Computed values

TlCaVBr₆ (C2/c)
functional: r2SCAN+U+rVV10
net magnetization: 0.079 T

Co₉Si₄B₂ (I4̄2m)
functional: r2SCAN
net magnetization: 0.50 T
Fermi-level spin polarization: 17 %

BaCa₃Pd (Cm)
functional: r2SCAN
net magnetization: 0.025 T
Fermi-level spin polarization: -8 %

Hf₂VAl (P4/mmm)
functional: r2SCAN
net magnetization: 0.29 T
Fermi-level spin polarization: -67 %

Sr₇EuIr₂O₁₂ (R32)
functional: r2SCAN
net magnetization: 0.25 T
Fermi-level spin polarization: -98 %

KAgAlF₆ (C2)
functional: r2SCAN
net magnetization: 0.082 T

Sr₂CuRhO₆ (I4/m)
functional: r2SCAN
net magnetization: 0.39 T
Fermi-level spin polarization: -100 %

AgPuO(PO4) (C2/c)
functional: r2SCAN+U
net magnetization: 0.39 T

Li₄Ni₃Mn(PO₄)₄ (Pm)
functional: r2SCAN+U
net magnetization: 0.12 T

Ca₃WN₃ (P6₃/m)
functional: r2SCAN
net magnetization: 0.092 T
Fermi-level spin polarization: 78 %

Ce₂Pt₄Si₂P (Cm)
functional: r2SCAN
net magnetization: 0.002 T
Fermi-level spin polarization: 3 %

Mn₃Nb(PO₄)₆ (R3)
functional: r2SCAN+U
net magnetization: 0.055 T
Fermi-level spin polarization: 94 %

MnMoF₆ (R3̄)
functional: r2SCAN+U
net magnetization: 0.31 T

K₂TlTiCl₆ (P1̄)
functional: r2SCAN+U+rVV10
net magnetization: 0.040 T

MnFe₄B₂P (I4/mcm)
functional: r2SCAN
net magnetization: 1.67 T
Fermi-level spin polarization: -23 %
observed: MnFe4B2P (alloy, tetragonal Cr5B3 type, I4/mcm): saturation moment per atom = 0.9387 μB (5 K, SQUID magnetometry)

CsCeCu₂As₂ (P3̄m1)
functional: r2SCAN
net magnetization: 0.079 T
Fermi-level spin polarization: 64 %

La2YSn2 (P4/mbm)
functional: r2SCAN
net magnetization: 0.048 T
Fermi-level spin polarization: -8 %

Sc₁₁Ir₄In₉ (Cmmm)
functional: r2SCAN
net magnetization: 0.017 T
Fermi-level spin polarization: 0.0 %

Magnéli phase Ti₅O₉
functional: r2SCAN
net magnetization: 0.16 T
Fermi-level spin polarization: 96 %

CrRh₄ (I4/m)
functional: r2SCAN
net magnetization: 0.30 T
Fermi-level spin polarization: 32 %

ZrTiCu2 (Fm-3m)
functional: r2SCAN
net magnetization: 0.33 T
Fermi-level spin polarization: -17 %

Cs₂NbF₆ (C2/m)
functional: r2SCAN
net magnetization: 0.067 T

Ag₂GaGeS₄ (I4̄)
functional: r2SCAN
net magnetization: 0.057 T
Fermi-level spin polarization: 35 %

Ni₅Pt₆As (Immm)
functional: r2SCAN
net magnetization: 0.42 T
Fermi-level spin polarization: -64 %

La₅AgSi₃ (P6̄2m)
functional: r2SCAN
net magnetization: 0.081 T
Fermi-level spin polarization: 26 %

AmSn(PO₄)₂ (C2/m)
functional: r2SCAN
net magnetization: 0.50 T

CsTl₂PuI₆ (R3)
functional: r2SCAN+U
net magnetization: 0.11 T

Mg₂Ta₂FeCoIr₂ (P4̄m2)
functional: r2SCAN
net magnetization: 0.004 T
Fermi-level spin polarization: 23 %

Y₄ZnGa₃ (Imm2)
functional: r2SCAN
net magnetization: 0.059 T
Fermi-level spin polarization: 33 %

Ag2Ni2PtO6 (C2/m)
functional: r2SCAN+U
net magnetization: 0.18 T
Fermi-level spin polarization: 100 %

MnRh5Al4 (P4/mmm)
functional: r2SCAN
net magnetization: 0.41 T
Fermi-level spin polarization: 10 %

V₃C₂As (P6₃/mmc)
functional: r2SCAN
net magnetization: 0.082 T
Fermi-level spin polarization: 12 %